Simulation summary

DFT (LDA) gives Zn4HgS2Te3 (#8) (-2.25% biaxial strain in the (001) plane) a theoretical E_g of 0.38 eV. DFT-HSE06 predicts that C8H9N3O2S2 (#2) has a theoretical E_g of 3.53 eV. DFT-r2SCAN gives In3Hg2NiY3 (#189) a theoretical E_g of 0.00 eV. GW (G₀W₀@HSE06) predicts that Ga4HgSb4Te (#160) has a theoretical E_g of 0.64 eV. PBE0 predicts that antiperovskite SnCa3O (#221) (+0.75% biaxial strain in the (110) plane) has a theoretical E_g of 1.09 eV. DFT-HSE06 predicts that CrCmO4Cl (#12) has a theoretical E_g of 2.63 eV. r²SCAN+rVV10 predicts that C13H8Cu2N2O5 (C2/c) has a theoretical E_g of 2.35 eV. DFT-HSE06 predicts that SrNi2P2O8 (#2) has a theoretical E_g of 4.95 eV. DFT-PBEsol gives In2Au3AgY6 (#107) a theoretical E_g of 0.00 eV. DFT-HSE06 gives AlB2-type ZrB2 (P6/mmm) (+1% biaxial strain in the (10-10) plane) a theoretical E_g of 0.00 eV. DFT-HSE06 predicts that PuOF2 (#15) has a theoretical E_g of 2.77 eV. DFT-HSE06 predicts that Ti2InF8 (#71) has a theoretical E_g of 0.00 eV. DFT-HSE06 gives Rh2LaGeP (#129) a theoretical E_g of 0.00 eV. DFT-HSE06 gives Sn3Mg2O8 (#12) a theoretical E_g of 4.17 eV. HSE06+D3 predicts that a sheet of CuTeSeCl (P21/c) (1 layer) has a theoretical E_g of 2.23 eV. DFT-r2SCAN gives Fe3Si (#221) a theoretical E_g of 0.00 eV. In experiments on Fe3Si (Fm-3m), the band gap is 0 eV (metallic, no gap). r²SCAN+U predicts that Cu3O4 (#223) has a theoretical E_g of 0.00 eV. PBEsol+D3(BJ) gives BaGe2 (#164) (on the lattice of BaSi2) a theoretical E_g of 0.00 eV. In experiments on unstrained BaGe2 (orthorhombic, Pnma), the band gap is 1.0 eV. PBE0 gives ScGdS3 (#62) a theoretical E_g of 3.52 eV. As measured, it has a band gap of 2.1 eV (optical band gap). DFT-HSE06 predicts that IrGe4 (#152) has a theoretical E_g of 0.00 eV. DFT-HSE06 gives Ca7SrLi2Na2Rb4I24 (#1) a theoretical E_g of 4.98 eV. DFT-HSE06 predicts that CuPt6Co (#225) has a theoretical E_g of 0.00 eV. HSE06+D3 predicts that CFN (Pmmn) (at 1.5 GPa) has a theoretical E_g of 7.07 eV. HISS+SOC gives CaPtSiN (P4/nmm) a theoretical E_g of 0.00 eV.